Computed values

| compound | space group | system | theory | remark | result | measured |
|---|---|---|---|---|---|---|
| orthorhombic GeBrCl | Pmn2₁ | - | optB86b-vdW | - | mass per unit volume 3.67 g cm⁻³ | - |
| Li3AgS2 | Ibam | start: r²SCAN | GW (G0W0 from r2SCAN) | - | calculated bandgap energy 3.59 eV | - |
| orthorhombic Ba₃MgGeN₄ | Pnna | - | r2SCAN's bands fitted to HSE06's (with spin-orbit coupling) | - | energy gap E_g of the band structure used, at the HSE06+SOC level 2.37 eV | - |
| HgPt4S5 | C2/c | - | r2SCAN+rVV10 | - | mass per unit volume 9.91 g cm⁻³; energy relative to competing phases 22 meV per atom; cohesion energy 4.51 eV/atom | - |
| trigonal LiRaLaCl₆ | P3 | - | r2SCAN+rVV10 | - | mass per unit volume 4.20 g cm⁻³; energy relative to competing phases 53 meV per atom; cohesion energy 4.40 eV/atom | - |
| W2CoB2 | Immm | - | DFT (r2SCAN) | - | atomic volume 10.2 Å³ per atom | volume 10.26 Å³/atom (diffraction) |
| Zr9Ga7 | P312 | - | DFT (r2SCAN) | - | ΔH_f -0.55 eV/atom | - |
| rock-salt lanthanum monotelluride | Fm-3m | - | PET-OMAD-S (machine-learned potential) | - | atomic volume 32.6 Å³ per atom | volume 33.11 Å³/atom (diffraction) |
| tetragonal NaAl₅Ge | I4/mmm | - | r2SCAN+rVV10 | - | ΔH_f -0.06 eV/atom | - |
| monoclinic MgH₃SCl₃ | Pm | - | DFT (r2SCAN) | - | net spin moment 0.00 μB per atom | - |
| trigonal BaCa₂As₂ | P-3m1 | - | DFT-PBEsol | - | atomic volume 31.9 Å³ per atom | - |
| MoAl3 | Pm-3m | - | DFT (r2SCAN) | doubtful: the cell is unstable against strain in DFT | polycrystalline longitudinal elastic wave velocity v_l 6.785 km/s; transverse sound velocity v_t of the polycrystalline aggregate 3.718 km/s; θ_D^el 499.3 K | - |